According to r2SCAN+rVV10, MnThBr [No. 164] has a hull distance of 29 meV atom⁻¹, an E_coh of 4.58 eV/atom, a ρ_calc of 7.34 g/cm³ and an energy of formation including the spin-orbit interaction of -0.820 eV/atom.
According to r2SCAN+U, NiSnF6 [R-3] has a ∂P_a/∂T at constant strain at 300 K of 1.6 MPa/K, a thermal pressure coefficient along the b axis at 300 K of 1.6 MPa/K and a thermal pressure coefficient along the c axis at 300 K of 1.9 MPa/K.
At the r2SCAN+rVV10 level, SrBi2O4 (100) on top of SrS2 (112) shows a work of separation per unit area of 0.575 J m-2, a minimum interfacial distance of 2.66 Å and an interfacial dipole shift of -0.549 eV.
According to DFT (r2SCAN), Zr2PdSi2 [No. 12] has an unscreened free-electron (Drude) plasma energy of 2.79 eV, a smallest principal Drude plasma energy ħω_p of 2.43 eV, a lowest plasmon excitation energy of 17.50 eV, a solar absorptance at zero transmittance of 47 %, a T_vis of a 10 nm film of 25 % and a width of the energy range where the principal components of Re ε differ in sign of 0.00 eV.
According to r2SCAN+rVV10, a (110) slab of Ba(OH)2·H2O [No. 26] (terminated by O (out of OH), with H (out of OH) and BaH beneath, from the bulk band edges) has a surface IP of 5.19 eV.
At the mBEEF level, ordered NaBr0.2I0.8 [No. 139] shows a hole effective mass (harmonic mean over directions) of 1.152 m0.
According to DFT (r2SCAN), V4W3Mo4 [No. 12] has a real part of the dielectric constant at a wavelength of 633 nm of -1.3 and an ε_2 at 633 nm of 26.
At the DFT (r2SCAN) level, Ti4VRh3 [No. 139] shows a phonon energy ħω below which 50% of the resistivity ρ(77 K) arises of 18 meV.
At the DFT (r2SCAN) level, PaNpO6 [No. 139] shows an electron DOS effective mass of 47 m0, an effective density of states for electrons at T = 300 K of 8.2e+21 cm^-3, an energy offset of the second conduction band from the first of 0.58 eV, a m_h* of 0.86 m0, a m_dh* of 1.1 m0 and a valence band effective density of states N_v at 300 K of 2.8e+19 cm^-3.
According to r2SCAN+U, RbSr2CoO4 [Cmcm] has a hull distance of 21 meV atom⁻¹ and a ρ_calc of 4.56 g/cm³.
According to DFT (r2SCAN), NbV3Mn4 [No. 47] has a plasma frequency of 4.68 eV, a Fermi velocity v_F (rms) of 4.49 ×10⁵ m/s, an interconnect figure of merit ρλ of 10.9 ×10⁻¹⁶ Ω m², a plasma frequency along the direction where it is lowest of 4.31 eV, a maximum Drude plasma frequency of 4.86 eV and a product of resistivity and electron mean free path along the most favourable axis of 9.76 ×10⁻¹⁶ Ω m².
Experimentally, GeS0.25Se0.75 (alloy, Pnma) has a band gap of 1.27 eV (nanostructure, diffuse reflectance). At the GW (G0W0 from PBE) level, ordered GeS0.25Se0.75 [No. 6] (under uniaxial strain of -1% in the [010] direction) shows a computed band gap of 1.20 eV.
At the r2SCAN+rVV10 level, TlRaVS4 [P21/m] shows a hull distance of 17 meV atom⁻¹, an E_coh of 4.34 eV/atom, a ρ_calc of 5.12 g/cm³ and an energy of formation including the spin-orbit interaction of -1.281 eV/atom.
At the DFT (r2SCAN) level, TiMoIr6 [P4/mmm] shows a reflectance (λ = 450 nm) of 67 %, a reflectance (λ = 550 nm) of 66 %, a reflectance (λ = 633 nm) of 65 % and a reflectance (λ = 650 nm) of 65 %.
At the DFT (r2SCAN) level, FeCo4 [No. 12] shows a λ at the reflectance dip of 620 nm and a minimum reflectance of the dip of 50 %.
At the DFT (r2SCAN) level, Bi24V2O41 [No. 16] shows a volume of 16.2 Å3/atom.
At the DFT-PBEsol level, Hf6MnAsP [P-6] (spins alternating (10-10) planes) shows a ρ_calc of 12.74 g/cm³ and a ⟨d_NN⟩ of 2.657 Å.
According to r2SCAN+rVV10 shifted to the HSE06 gap, Ag2FeSnSe4 [No. 31] has a refractive index n_a at 589 nm of 2.72, a n_b(589 nm) of 3.34 and a n_c(589 nm) of 2.99.
According to DFT (r2SCAN), ordered Hf0.5Ti0.5As0.5P0.5 [No. 187] has a DOS at the Fermi level of 0.31 per eV per atom.
According to DFT (r2SCAN), Sr3Ce2PaN6 [C2/m] has a Ce 5d orbital occupancy per atom of 1.6, an occupied Ce 5d band center relative to the Fermi level of -3.01 eV, a Ce 4f orbital occupancy per atom of 1.0, an occupied Ce 4f band center relative to the Fermi level of -1.20 eV, a Pa 6d orbital occupancy per atom of 1.9 and an occupied Pa 6d band center relative to the Fermi level of -3.34 eV.
According to hybrid DFT (HSE06), the Mo_Nb defect in TiNbWAl9 [No. 8] (1 of 5 replaced) has a N(E) within ~0.4 eV of E_F of 0.143 states/eV per atom.
According to DFT (r2SCAN), the (100) surface of Pt7Cu [Fm-3m] (ending in Pt3Cu over 4 Pt and, on the other side, ending in 4 Pt over Pt3Cu) has an average surface formation energy of 2.13 J m-2 and a directionally averaged mean tensile surface stress f of 3.0 N/m.
At the hybrid DFT (HSE06) level, the C_La defect in hexagonal lanthanum(III) oxide [No. 164] (remark: C_La can rearrange into a lower defect; the host may rearrange around C_La(-4)) shows a net spin magnetic moment m_s at defect charge -4 of 1 μB.
According to r2SCAN+rVV10, TlYP2Se6 [No. 4] has an electric field gradient V_zz at Tl of 4.88 ×10²¹ V/m², an asymmetry parameter η of the Tl EFG tensor of 0.20, an electric field gradient V_zz at Y of 2.67 ×10²¹ V/m² and an asymmetry parameter η of the Y EFG tensor of 0.98.